DFT results

Task: estimate the MACE-MPA-0 (machine-learned potential) result for NbVC<sub>2</sub> in P-6m2, hexagonal.
Answer: enthalpy of formation -0.28 eV per atom

Q: What does r²SCAN give for VLaCa<sub>2</sub>N<sub>4</sub> in Pmn2<sub>1</sub>, orthorhombic?
A: The enthalpy of formation is -1.39 eV per atom.

Q: What does r²SCAN give for MnMo<sub>3</sub>Ta<sub>4</sub> in P4/mmm, tetragonal?
A: The enthalpy of formation is -0.15 eV per atom.

Task: estimate the PET-OMAD-S (machine-learned potential) result for Cu<sub>4</sub>NbMg in F-43m, cubic.
Answer: enthalpy of formation 0.05 eV per atom

Q: What does HSEsol give for Mn<sub>5</sub>Si<sub>3</sub>O<sub>12</sub> garnet?
A: The enthalpy of formation is -2.44 eV per atom.

Task: estimate the SCAN+rVV10 result for VTl<sub>2</sub>Cl<sub>6</sub> in Fm-3m, cubic (remark: doubtful: it includes the strain energy of another functional's geometry).
Answer: enthalpy of formation -1.37 eV per atom

Task: estimate the r²SCAN result for Ti4Pd3Cu2 in C2/m.
Answer: enthalpy of formation -0.37 eV per atom

Q: What does r²SCAN give for PbZr<sub>3</sub>O in Cmcm, orthorhombic?
A: The enthalpy of formation is -1.25 eV per atom.

Task: estimate the r²SCAN result for Mo<sub>2</sub>Si in I4/mcm, tetragonal.
Answer: enthalpy of formation -0.32 eV per atom

Q: What does GGA-PBEsol give for SnIrCuSe<sub>4</sub> in Imma, orthorhombic?
A: The enthalpy of formation is -0.35 eV per atom.

Q: What does LDA give for Bi4TeSeS in P21/m (remark: doubtful: it includes the strain energy of another functional's geometry)?
A: The enthalpy of formation is -0.23 eV per atom.

Task: estimate the PET-OMat-S (machine-learned potential) result for Au<sub>5</sub>AgPd<sub>3</sub>Mn<sub>2</sub> in Cm, monoclinic.
Answer: enthalpy of formation -0.18 eV per atom

Task: estimate the r²SCAN+rVV10 result for In<sub>2</sub>Ir<sub>2</sub>Ac in I4/mmm, tetragonal.
Answer: enthalpy of formation -0.55 eV per atom

Task: estimate the r²SCAN result for Ni<sub>16</sub>Zr<sub>3</sub>Ho<sub>5</sub>As<sub>12</sub> in P-62m, hexagonal.
Answer: enthalpy of formation -0.90 eV per atom

Task: estimate the RPBE result for Al<sub>5</sub>Co<sub>2</sub> in P6<sub>3</sub>/mmc, hexagonal.
Answer: enthalpy of formation -0.43 eV per atom
Measurements on it find a formation enthalpy of -290 kJ/mol (experimental value quoted from de Boer et al.).

Task: estimate the PBEsol+SOC result for AgCu<sub>3</sub> in I4/mmm, tetragonal.
Answer: enthalpy of formation 0.08 eV per atom